Calculated properties

FeNiCu$_{2}$ [I$\bar{4}$m2, no. 119] | GGA-PBEsol | elastic constant C12: 165.4 GPa | elastic constant C13: 162.2 GPa | elastic constant C33: 243.8 GPa | elastic constant C44: 112.3 GPa | largest spin moment on one atom: 2.758 μB | Poisson's ratio (Hill average): 0.330
L12 CrPt$_{3}$ | rev-vdW-DF2 | elastic constant C12: 194.1 GPa | elastic constant C44: 123.8 GPa | largest spin moment on one atom: 2.654 μB | Poisson's ratio (Hill average): 0.316 | longitudinal speed of sound in a polycrystal: 4.640 km/s | transverse speed of sound in a polycrystal: 2.409 km/s [measured: ordered moment 2.88 μB (for Cr, polarized neutron diffraction)]